At the r²SCAN level, Cs$_{6}$Tl$_{3}$Ti$_{3}$Br$_{16}$Cl$_{2}$ [Cm] (close pair) (remark: doubtful: the cells may differ in a second way, such as a distortion that only some of them made, so their differences needn't come from the stated change) shows a theoretical widest gap near the Fermi level of 1.493 eV and a theoretical gap between filled and empty levels of 0.714 eV.
At the mBJ level, a C substitutional on Zn in ZnAl$_{2}$O$_{4}$ spinel (1 in 8) shows a theoretical widest gap near the Fermi level of 4.601 eV and a theoretical gap between filled and empty levels of 4.601 eV.
According to HSE, neutral interstitial Sn in Ag$_{2}$SnSiTe$_{4}$ [Fmm2] (32-atom cell) has a theoretical widest gap near the Fermi level of 0.622 eV and a theoretical gap between filled and empty levels of 0.622 eV.
Measurements on undoped YTaO4 (C2/c) find a band gap of 5.0 eV (transmittance). At the r2SCANh level, a Sr substitutional on Ta in M-YTaO$_{4}$ (1 in 4) shows a theoretical widest gap near the Fermi level of 2.885 eV, a theoretical gap between filled and empty levels of 0.284 eV, a net spin moment of the cell of 3 μB and a largest spin moment on one atom of 0.601 μB.
At the HSE level, a Ba substitutional on Sr in Sr$_{4}$As$_{2}$Te [Fd$\bar{3}$m] (12.5% Ba) shows a theoretical widest gap near the Fermi level of 1.850 eV and a theoretical gap between filled and empty levels of 1.850 eV.
According to HSE, a Cd substitutional on Mg in antifluorite Mg$_{2}$C (1 in 32) has a theoretical widest gap near the Fermi level of 1.441 eV and a theoretical gap between filled and empty levels of 1.441 eV.
At the r²SCAN level, Ga substituting for Cd (site 5 of 6) in Cd6SSe2Te3 [Cm] (1 in 18) shows a theoretical widest gap near the Fermi level of 0.457 eV and a theoretical gap between filled and empty levels of 0.000 eV.
At the HSE06+D3(BJ) level, SbSe$_{23}$Cl$_{12}$ [Cm] shows a theoretical widest gap near the Fermi level of 0.765 eV and a theoretical gap between filled and empty levels of 0.000 eV.